Task: estimate the r2SCAN+rVV10 with HSE06 band edges result for a cubic ScN(100)/cubic SiC2N4(100) heterostructure, lattice match 2.
Answer: valence offset (film less substrate) 1.11 eV and conduction offset (film less substrate) -3.53 eV

Task: estimate the HSE06 result for AsS (P212121).
Answer: calculated band gap 2.4 eV
In the lab, AsS (P21/c) shows a band gap of 2.4 eV (single crystal, photoconductivity threshold).

Q: What does r²SCAN give for PuOF (100) (P4/nmm) (9.8 Å film)?
A: The magnetic moment is 1.7 μB/atom.

Task: estimate the HSE06 result for Ca2CoRhN2 (Pmmm).
Answer: calculated band gap 0.0 eV

Q: What does r2SCAN with HSE06 band edges give for Al on Ti's site in Ruddlesden–Popper Sr3Ti2O7 (I4/mmm)?
A: The transition level below conduction band (+1/0) is 2.89 eV, the transition level above valence band (0/-1) is 0.71 eV and the transition level below conduction band (0/-1) is 2.72 eV.

Q: What does PBEsol give for MoIr2Si2 (P-3m1)?
A: The density of states within about 0.2 eV of the Fermi level is 0.785 states/eV per atom, the shear modulus (Hill average) is 70.22 GPa, the Young's modulus (Hill average) is 191.6 GPa, the elastic constant C11 is 368.7 GPa, the elastic constant C12 is 179.5 GPa and the elastic constant C13 is 179.2 GPa.

Task: estimate the PBEsol result for ordered Hf0.5Ti0.5SiS4 (I-4m2) (-1.5% uniaxial strain along [100]) (remark: doubtful).
Answer: mean electronic relative permittivity 11.25 and long-wavelength refractive index (mean over directions) 3.354

Q: What does r²SCAN give for Sc6In2O (Fm-3m)?
A: The density of states within about 0.2 eV of the Fermi level is 1.097 states/eV per atom.

Q: What does r²SCAN give for K4Mg3F10 (I4/mmm)?
A: The electron effective mass is 0.74 m_e.

Q: What does HSE06 give for YMnSb2 (P4/nmm) (remark: doubtful: it includes the strain energy of another functional's geometry)?
A: The formation energy is -0.7 eV/atom.

Q: What does r²SCAN give for K6SnF12 (R-3)?
A: The magnetic moment is 0.1 μB/atom.

Q: What does PBEsol give for Ta2C (10-10) (P-3m1)?
A: The work function is 4.3 eV.